Calculated properties

PBEsol run on tetragonal ScTiGa (space group P4/nmm, no. 129) finished: density of states within about 0.4 eV of the Fermi energy = 1.124 states/eV per atom, spin polarization near the Fermi level = -1.69 %, maximum spin magnetic moment on a single atom = 0.214 μB
r²SCAN+rVV10 shifted to the HSE06 gap run on orthorhombic Y4N2Te3 (space group Pnna, no. 52) finished: theoretical optical absorption onset relative to Eg = 0.35 eV, direct absorption onset at α = 10 μm⁻¹ = 3.00 eV, direct optical absorption coefficient α at λ = 589 nm = 0.00 per μm, ideal solar conversion efficiency of a 0.5 micron thick PV cell without phonon-assisted absorption = 11.0 %
HSE06 + spin-orbit coupling run on Li2IrGa (space group F-43m), electrons finished: maximum S²σ/τ at 300 K = 1.0 ×10¹⁰ W/(m K² s), maximum S²σ/τ at 600 K = 4.2 ×10¹⁰ W/(m K² s), maximum S²σ/τ at 900 K = 9.0 ×10¹⁰ W/(m K² s)
r²SCAN+rVV10 run on orthorhombic KUTiTe5 (space group Pmma, no. 51) finished: total DOS at the Fermi energy calculated with SOC = 0.30 per eV per atom
vdW-DF-cx run on tetragonal Bi2OTe2 (space group P4/nmm, no. 129) finished: ΔHf = -0.5 eV/atom
r²SCAN run on La3Mg4Si4 (space group Immm) (remark: metallic, and in good metals electrons carry most of the heat) finished: bulk modulus divided by modulus of rigidity = 1.38, longitudinal wave velocity = 5.60 km s⁻¹, transverse speed of sound = 3.40 km s⁻¹, Debye velocity = 3.75 km s⁻¹, Debye characteristic temperature = 390 K, minimum lattice thermal conductivity = 0.84 W/(m·K)
r²SCAN run on tetragonal La6ZnIn (space group I4/mmm, no. 139) finished: DOS(EF) = 0.78 per eV per atom
r²SCAN+rVV10 run on La4AsPTe2 (space group P2/m) finished: C46 = 22.8 GPa
r²SCAN+rVV10 run on monoclinic C8H10Br2 (space group C2/c, no. 15) finished: C 2p orbital occupancy per atom = 3.2, H 1s orbital occupancy per atom = 0.7, band center ε_1s − E_VBM of occupied H states = -5.01 eV, Br 4p orbital occupancy per atom = 5.1, band center ε_4p − E_VBM of occupied Br states = -2.21 eV
r²SCAN + spin-orbit coupling run on orthorhombic AuInSnS3 (space group Cmcm, no. 63), p-type conduction (remark: The undoped crystal's own electrons and holes change the coefficient by 10 μV/K or more up to 10¹⁸ per cm³ at 900 K, and the second set's often at heavier doping and lower temperature too. Those values hang on the gap, and on giving electrons and holes the same relaxation time. r2SCAN usually makes a gap too narrow. HSE06 gives these bands a gap of 1.26 eV) finished: maximum S²σ/τ at 600 K = 15 ×10¹⁰ W/(m K² s), maximum S²σ/τ at 900 K = 28 ×10¹⁰ W/(m K² s)
r²SCAN+U shifted to the HSE06 gap run on BaMo2O2(P2O7)2 (space group P21/c) finished: n (λ = 589 nm, E at 17° to c) = 1.80, refractive index for 589 nm light polarised parallel to the b-axis = 1.85, RI at 589 nm (vibration direction 22° from a) = 1.94
r²SCAN+rVV10 run on monoclinic C12H12CuN2O6 (space group Cc, no. 9) finished: energy above the ground-state hull = 203 meV atom⁻¹, cohesive energy = 4.99 eV/atom, ρ_calc = 1.78 g/cm³
r²SCAN run on orthorhombic Zr4BN (space group Imma, no. 74) finished: bulk resistivity times mean free path along the axis where the product is largest = 30.0 ×10⁻¹⁶ Ω m²
PBEsol run on hexagonal BaMgCu2 (space group P63/mmc, no. 194) (remark: without LO-TO splitting) finished: ω_max(Γ) = 289 1/cm
HISS run on cubic BaFeO3 (space group Pm-3m, no. 221) finished: V/N = 12 Å³/atom [experiment: BaFeO3 (R3m): volume = 13.08 Å³/atom (293 K, diffraction)]
r²SCAN+U run on orthorhombic NiSO4 (space group Cmcm, no. 63) finished: Ni root mean square displacement (1D RMSD) at 298 K = 0.072 angstrom, S root mean square displacement (1D RMSD) at 298 K = 0.063 angstrom, O root mean square displacement (1D RMSD) at 298 K = 0.083 angstrom
Boltzmann equation in r²SCAN run on 3R delafossite YCuO2 finished: Wigner coherence term as a fraction of the total lattice thermal conductivity at 300 K (r2SCAN, Boltzmann transport) = 0.48 %, ratio of maximum to minimum directional lattice thermal conductivity at 300 K from the Boltzmann transport equation with the r2SCAN functional = 1.38, lowest directional κL at 300 K (r2SCAN, phonon BTE) = 18.04 W/(m·K), mean fractional phonon linewidth at T = 300 K from r²SCAN Boltzmann transport calculations = 1.76 %, isotropic average of the lattice thermal conductivity at 300 K at the r2SCAN level = 20.3 W/(m·K)
HSE06 run on hexagonal La3AgSiS7 (space group P63, no. 173), S-site F (F_S), site 6c at 0.12 0.59 0.77 finished: (+/-) defect level above the top of the valence band = 2.46 eV, (+/-) defect level below the bottom of the conduction band = 0.33 eV
r²SCAN run on tetragonal Lu6InPbC2 (space group P4/mmm, no. 123), 2 + 2 superlattice finished: ρ_calc = 10.72 g/cm³, average nearest-neighbor distance = 2.569 angstrom, a = 4.765 angstrom, c-axis lattice parameter = 19.05 angstrom, mean separation ⟨d⟩ between lead and its 12 closest neighbors = 3.381 angstrom, mean separation ⟨d⟩ between indium and its 12 closest neighbors = 3.357 angstrom
r²SCAN run on Sr2CoIr2 (space group Immm) finished: V/N = 22 Å³/atom
r²SCAN+rVV10 with HSE06 band edges run on P63/mmc Li3P(10-11) on I4/mmm Sr4P2O(110) finished: valence-band offset (Li3P minus Sr4P2O) = 0.07 eV, conduction-band offset (Li3P minus Sr4P2O) = -0.55 eV
r²SCAN run on hexagonal Hf4InGaP2 (space group P-6m2, no. 187) finished: size of the Ga NMR quadrupolar coupling CQ = 53.3 MHz, highest-frequency Ga NQR line = 26.6 MHz, EFG Vzz (P) = 0.69 ×10²¹ V/m², (Vxx − Vyy)/Vzz at the P site = 0.00
HSE06 run on LaFe3O6 (space group C2) finished: theoretical smallest direct band-gap energy Eg,dir = 3.15 eV
r²SCAN run on tetragonal Sc2Ga2Al (space group P4/mbm, no. 127) finished: real part of the dielectric constant at a wavelength of 633 nm = -2.1, imaginary dielectric function ε2(633 nm) = 19